formula  symmetry  system  experiment  method  remark  result
Cu2NiHfO6  No. 146  start: HSE06  -  G₀W₀@HSE06  -  bandgap from single-shot GW on top of HSE06 2.13 eV; minimum spin-conserving direct band gap (HSE06+G0W0) 2.27 eV; VBM exchange splitting ΔEex (G₀W₀/HSE06) 0.10 eV
MgCu2SiOTe3  No. 8  -  -  hybrid DFT (HSE06)  -  E_f -0.7 eV/atom
C17H10N5O8Se4  No. 2  on the lattice of C17H10N5O8S4  -  rMS-RPBEl  -  calculated direct band gap 0.861 eV
NdTbCu2O2Te2  No. 99  -  -  DFT (r2SCAN)  -  Tb–O nearest-neighbor distance 2.28 Å; Nd–O nearest-neighbor distance 2.35 Å; Cu–Te nearest-neighbor distance 2.64 Å
CsSr2AtO6  R3  -  -  hybrid DFT (HSE06)  -  calculated VBM–CBM gap 2.8 eV
Fe7InN2  No. 225  zinc atom occupying an indium lattice site (Zn_{In}), 1 in 4  -  PET-OMat-S (machine-learned potential)  -  ΔE_sub -0.5 eV
Cu2MgSnTe4  No. 121  -  -  DFT (r2SCAN)  -  aa component of the lattice thermal conductivity tensor at 300 K (BTE with r2SCAN force constants) 6.40 W/m-K; κ_lat,b (300 K, BTE, r2SCAN) 6.40 W/m-K; κL along c at 300 K (r2SCAN-BTE) 5.34 W/m-K; mean free path above which phonons carry half of the heat at 300 K (Boltzmann transport, r²SCAN) 112.7 nm; isotopically pure average lattice thermal conductivity at 300 K (r2SCAN, BTE) 6.15 W/m-K; four-phonon contribution to the total scattering rate of heat-carrying phonons at 300 K (BTE, r2SCAN) 18.1 %
Ti3Fe8Al  No. 156  -  -  DFT (r2SCAN)  -  density of electronic states at εF 0.54 per eV per atom
NbV6Mo2  C2/m  -  -  rev-vdW-DF2  -  density of states N(E) averaged over approximately EF ± 0.2 eV 1.286 states/eV per atom
Al(OH)2Cl·2H2O  C2/c  -  volume 10.30 Å³/atom (296 K, diffraction)  r²SCAN+rVV10  -  average volume per atom 10 A^3/atom
SnGeS2Se2  No. 8  -1% biaxial strain in the (100) plane  -  HSE06+D3  -  calculated direct band gap 1.177 eV; hole eff. mass (directional harmonic avg.) 0.616 m_e; strain energy Es 2.479 meV per atom; avg. in-plane stress (+ = tension) -1.714 GPa
Dy3SbO3  C2/m  -  -  DFT (r2SCAN)  -  strongest IR peak position 360 cm-1; integrated intensity of the strongest infrared absorption band 1847 km/mol; total IR intensity 7163 km/mol; highest LO frequency of the IR-active modes 585 cm-1
GaSb/InAs0.6875Sb0.3125 on InAs(001)  -  -  -  HSE06 + SOC  -  barrier height for holes going from GaSb to InAs0.6875Sb0.3125 0.216 eV; calculated bandgap of GaSb 0.610 eV
BiZr4N2S  No. 187  -  -  DFT (r2SCAN)  -  principal component of the electric field gradient at the bismuth site -33.9 ×10²¹ V/m²; Bi quadrupolar asymmetry parameter ηQ 0.00; absolute value of eQV_zz/h at the bismuth nucleus 346 MHz; highest Bi NQR frequency 57.6 MHz; principal component of the electric field gradient at the nitrogen site -0.10 ×10²¹ V/m²; N quadrupolar asymmetry parameter ηQ 0.00
YAgAl  No. 194  -  -  DFT (r2SCAN)  -  theoretical density 5.722 g/cm³; average nearest-neighbour interatomic distance 2.830 Å; cell length a 4.589 Å; cell parameter along the c axis 7.122 Å; mean distance d_avg of the 3 nearest atoms from the Ag site 2.649 Å
Gd2Pd2O5  No. 84  -  -  DFT (r2SCAN)  -  vibrational contribution to the free energy at 50 K 58 meV per atom; vibrational contribution to the free energy at 100 K 56 meV per atom; vibrational contribution to the free energy at 200 K 45 meV per atom; vibrational contribution to the free energy at 298 K 26 meV per atom; vibrational contribution to the free energy at 600 K -70 meV per atom; vibrational contribution to the free energy at 1000 K -254 meV per atom
YInBr6  No. 5  at 300 K  -  r²SCAN+rVV10  -  κ_lat 0.79 W/m-K; kL (no isotope scattering) 0.79 W/m-K; lattice thermal conductivity κL for 100 nm grains 0.65 W/m-K; phonon thermal diffusivity 0.64 mm²/s; isochoric volumetric heat capacity 1.23 MJ/(m³ K); specific-heat-weighted anharmonic phonon linewidth in percent of frequency 3.3
RhNi2Cu2Al5  P4mm  -  -  optB88-vdW  doubtful: it includes the strain energy of another functional's geometry  E_f -0.5 eV/atom
PdAuSb  No. 107  -  -  DFT (r2SCAN)  -  average QTAIM charge of Pd -0.18 e; average QTAIM charge of Au -0.39 e; average QTAIM charge of Sb 0.57 e
La4NiBr5  Immm  -  -  r²SCAN+rVV10  -  calculated VBM–CBM gap 0.0 eV
ZrTaSe4  No. 10  -  -  r²SCAN+rVV10  -  G 28 GPa; modulus of elasticity 68 GPa
La4Ga6O15  No. 46  -  -  r²SCANh  -  calculated minimum direct band gap 4.59 eV; bandgap calculated with spin–orbit coupling (SOC) 4.58 eV; theoretical density 5.98 g/cm³; signed distance to the hull of all other phases (positive above) 13 meV per atom
YTaRu2  No. 225  -  -  DFT (r2SCAN)  -  average volume per atom 17 A^3/atom
molybdenum nitride trichloride  No. 2  2D form, 1 layer  -  hybrid DFT (HSE06)  -  surface ionization potential (IP) 8.6 eV
CdZnTe2  I-42d  interstitial F  -  r²SCAN+rVV10  -  volume change on inserting one F atom 1.6 Å³; ΔM_tot of the cell on adding one F atom 0.00 Bohr magnetons
VPd2Au5  No. 55  -  -  DFT (r2SCAN)  -  total DOS at the Fermi energy calculated with SOC 0.35 per eV per atom
I4/mcm Co2B(101) covered by P4/mmm NbIr(110)  -  -  -  r²SCAN+rVV10  -  W_sep 5.07 J/m²; d_min (film–substrate) 2.15 Å; work function of NbIr minus that of Co2B 0.160 eV
tetragonal molybdenum monoboride  -  -  -  DFT (r2SCAN)  -  elastic compliance sum S11 + S12 at 0 K 1.58 1/TPa; compliance coefficient S13 (0 K) -0.53 1/TPa; compliance coefficient S33 (0 K) 2.13 1/TPa
C-type yttrium oxide  -  defect pair of a calcium atom occupying an yttrium lattice site and a germanium atom occupying an yttrium lattice site (Ca_{Y}–Ge_{Y})  -  hybrid DFT (HSE06)  -  metastable trap level Et − Ev (0/-1) 4.48 eV; metastable trap depth Ec − Et (0/-1) 1.18 eV; metastable trap level Et − Ev (-1/-2) 3.41 eV; metastable trap depth Ec − Et (-1/-2) 2.24 eV
MnAlF5  No. 71  -  -  r²SCAN+U  -  electron band mass 0.66 m_e
V3Sb(PO4)6  P1  -  -  DFT (r2SCAN)  -  formation energy relative to the convex hull 9 meV per atom; cohesive energy 5.41 eV/atom; theoretical density 3.22 g/cm³; formation energy with SOC -2.321 eV/atom
Rb2PoBr6  Fm-3m  (111) surface, 6.2 Å film  -  DFT (PBEsol)  -  surface EA 3.8 eV